DFT results

[PET-OMAD-S (machine-learned potential)] B₂PSb (space group I-42d): lowest optical phonon at the zone centre (negative if imaginary) = 144.8 cm⁻¹, mean linear thermal expansion coefficient at 300 K = 2.704 10⁻⁶/K, thermal expansion coefficient across the c axis at 300 K = -2.186 10⁻⁶/K, thermal expansion coefficient along the c axis at 300 K = 12.48 10⁻⁶/K, mean Grüneisen parameter at 300 K = 0.552, heat capacity at constant pressure at 300 K = 68.24 J/(mol K)
[DFT (PBEsol)] CdSnPAs (space group I2₁2₁2₁): lowest optical phonon at the zone centre (negative if imaginary) = 47.64 cm⁻¹, mean linear thermal expansion coefficient at 300 K = 4.481 10⁻⁶/K, mean Grüneisen parameter at 300 K = 0.547, heat capacity at constant pressure at 300 K = 93.32 J/(mol K), entropy at 298.15 K = 147.20 J/(mol K)
[r2SCAN meta-GGA] CaO (space group P63/mmc): lowest optical phonon at the zone centre (negative if imaginary) = 203.9 cm⁻¹, mean linear thermal expansion coefficient at 300 K = 8.637 10⁻⁶/K, thermal expansion coefficient across the c axis at 300 K = 7.285 10⁻⁶/K, thermal expansion coefficient along the c axis at 300 K = 11.34 10⁻⁶/K, mean Grüneisen parameter at 300 K = 1.167, heat capacity at constant pressure at 300 K = 41.74 J/(mol K) [lab value: CaO (Fm-3m): linear thermal expansion coefficient = 13 10⁻⁶/K (ceramic, 298 to 673 K, 96.3% dense), linear thermal expansion coefficient = 13 10⁻⁶/K (mean value up to 1200 C), heat capacity = 42 J/(mol K) (298.15 K, evaluated compilation); CaO (lime, Fm-3m): Grüneisen parameter = 1.19 (298 K)]
[DFT (PBEsol)] SrCuSeF (space group P4/nmm): lowest optical phonon at the zone centre (negative if imaginary) = 49.52 cm⁻¹, mean linear thermal expansion coefficient at 300 K = 21.38 10⁻⁶/K, mean Grüneisen parameter at 300 K = 1.931, heat capacity at constant pressure at 300 K = 97.84 J/(mol K), entropy at 298.15 K = 144.68 J/(mol K)
[DFT (PBEsol)] SrMg₂SbBi (space group P3m1): lowest optical phonon at the zone centre (negative if imaginary) = 64.11 cm⁻¹, mean linear thermal expansion coefficient at 300 K = 14.59 10⁻⁶/K, thermal expansion coefficient across the c axis at 300 K = 12.66 10⁻⁶/K, thermal expansion coefficient along the c axis at 300 K = 18.43 10⁻⁶/K, mean Grüneisen parameter at 300 K = 1.291, heat capacity at constant pressure at 300 K = 121.50 J/(mol K)
[r2SCAN meta-GGA] Rh (space group P6₃/mmc): lowest optical phonon at the zone centre (negative if imaginary) = 91.26 cm⁻¹, mean linear thermal expansion coefficient at 300 K = 8.269 10⁻⁶/K, thermal expansion coefficient across the c axis at 300 K = 7.983 10⁻⁶/K, thermal expansion coefficient along the c axis at 300 K = 8.841 10⁻⁶/K, mean Grüneisen parameter at 300 K = 2.375, heat capacity at constant pressure at 300 K = 24.96 J/(mol K) [lab value: Rh (Fm-3m): linear thermal expansion coefficient = 8.1 10⁻⁶/K (293 to 323 K), linear thermal expansion coefficient = 8.3 10⁻⁶/K (273 to 373 K); Rh (fcc, Fm-3m): linear thermal expansion coefficient = 8.3 10⁻⁶/K (293 to 373 K), Grüneisen parameter = 2.2, heat capacity = 24.9 J/(mol K) (293 K)]
[PET-OMAD-S (machine-learned potential)] double perovskite Ba₂ScTaO₆ (space group Fm-3m): lowest optical phonon at the zone centre (negative if imaginary) = 94.93 cm⁻¹, mean linear thermal expansion coefficient at 300 K = 8.072 10⁻⁶/K, mean Grüneisen parameter at 300 K = 1.496, heat capacity at constant pressure at 300 K = 208.9 J/(mol K), entropy at 298.15 K = 243.4 J/(mol K)
[DFT (PBEsol)] CuSi₂P₃ (space group Imm2): lowest optical phonon at the zone centre (negative if imaginary) = 87.37 cm⁻¹, mean linear thermal expansion coefficient at 300 K = 4.251 10⁻⁶/K, mean Grüneisen parameter at 300 K = 0.692, heat capacity at constant pressure at 300 K = 123.90 J/(mol K), entropy at 298.15 K = 132.00 J/(mol K)